Simulation summary

[r2SCAN and r2SCAN+rVV10] rhombohedral LaAgTeS (space group R-3m): total (electronic + ionic) dielectric constant = 15.3
[r²SCAN] triclinic LuIn₃O₄F₄ (space group P1): total (electronic + ionic) dielectric constant = 12.1
[GGA-PBEsol] monoclinic ordered LiZnAs₀.₅P₀.₅ (space group Cm), -1.2% [100] uniaxial strain (remark: doubtful): total (electronic + ionic) dielectric constant = 21.4
[r²SCAN] Ru2Si3 (space group Pbcn): total (electronic + ionic) dielectric constant = 61.8
[r2SCAN and HSE06] trigonal BaPtIrO₆ (space group P312): total (electronic + ionic) dielectric constant = 13.4
[r²SCAN] ZnSe (space group R3m): total (electronic + ionic) dielectric constant = 9.3 [measured: ZnSe (F-43m): static permittivity = 9.2 (300 K)]
[r²SCAN] magnesium oxide: total (electronic + ionic) dielectric constant = 9.5 [measured: static permittivity = 9.83]
[r²SCAN] tetragonal MgAg₂SiS₄ (space group I-42m), cell parameters taken from MgAg₂GeS₄: total (electronic + ionic) dielectric constant = 8.0
[GGA-PBEsol] Al6P5As (space group C222): total (electronic + ionic) dielectric constant = 10.7
[r²SCAN] YbHCl (space group P4/nmm): total (electronic + ionic) dielectric constant = 10.6
[GGA-PBEsol] tetragonal LiBGeO₄ (space group I-4): total (electronic + ionic) dielectric constant = 6.6 [measured: static permittivity = 6.28 (polycrystal, 97% dense, Hakki-Coleman microwave resonator)]
[r²SCAN] monoclinic YCuSnSe₂S (space group Cc), +1.2% isotropic strain within the (100) plane: total (electronic + ionic) dielectric constant = 21.1
[r²SCAN] trigonal zinc sulfide (space group P3m1): total (electronic + ionic) dielectric constant = 8.5 [measured: ZnS (F-43m): static permittivity = 8.9 (300 K, oscillator fit to infrared reflectivity)]
[GGA-PBEsol] Li3TaSe4 (space group P-43m): total (electronic + ionic) dielectric constant = 4.3
[r²SCAN] Er(SeO3)F (space group P21/c): total (electronic + ionic) dielectric constant = 10.4
[GGA-PBEsol] cubic KSrHgSb (space group F-43m) (remark: doubtful): total (electronic + ionic) dielectric constant = 31.7
[r²SCAN] wurtzite-stannite Cu₂HgSiSe₄: total (electronic + ionic) dielectric constant = 15.3
[GGA-PBEsol] monoclinic CaGe₂O₅, -1% [010] uniaxial strain: total (electronic + ionic) dielectric constant = 12.2 [measured: unstrained CaGe2O5 (phase not stated): static permittivity = 10.9 (ceramic, at 10 GHz)]
[r²SCAN] pseudowollastonite (calcium metasilicate) (space group C2/c): total (electronic + ionic) dielectric constant = 9.2 [measured: CaSiO3 (pseudo-wollastonite (α)): static permittivity = 6.82 (ceramic, microwave frequency)]
[r²SCAN] triclinic Na₂Ba₂UO₂S₄ (space group P-1): total (electronic + ionic) dielectric constant = 12.9
[r2SCAN and HSE06] triclinic Gd₃CuO₆ (space group P-1): total (electronic + ionic) dielectric constant = 17.5
[GGA-PBEsol] orthorhombic beryllium silicon nitride (space group Pna2₁), -0.8% [010] uniaxial strain: total (electronic + ionic) dielectric constant = 8.7
[r²SCAN] triclinic ScZn₂SbSO₅ (space group P1): total (electronic + ionic) dielectric constant = 17.9
[r2SCAN and r2SCAN+rVV10] tetragonal BaPdTe (space group I4₁md): total (electronic + ionic) dielectric constant = 16.6
[r²SCAN] monoclinic MgSeO₃·2H₂O (space group P2₁/c): total (electronic + ionic) dielectric constant = 5.9
[r2SCAN+U and HSE06] monoclinic Ca₃CoIrO₆ (space group C2/c): total (electronic + ionic) dielectric constant = 14.3
[GGA-PBEsol] hexagonal NaAlAsH (space group P6₃mc), +2% [11-20] uniaxial strain: total (electronic + ionic) dielectric constant = 11.3
[r²SCAN] Ag2ZnF4 (space group Pbam): total (electronic + ionic) dielectric constant = 9.8
[r2SCAN+rVV10] monoclinic Sr₃Ge₂As₄ (space group P2₁/c): total (electronic + ionic) dielectric constant = 15.9
[r2SCAN+U, with HSE06's ε∞] rhombohedral lanthanum chromium borate (space group R32): total (electronic + ionic) dielectric constant = 13.4
[r2SCAN+U and HSE06] layered Li2MnO3 (space group C2/m): total (electronic + ionic) dielectric constant = 16.0 [measured: static permittivity = 11.9 (ceramic, microwave frequency, sintered with BaCu(B2O5) aid)]
[r²SCAN] orthorhombic BaMgTaN₃ (space group Cmcm): total (electronic + ionic) dielectric constant = 25.4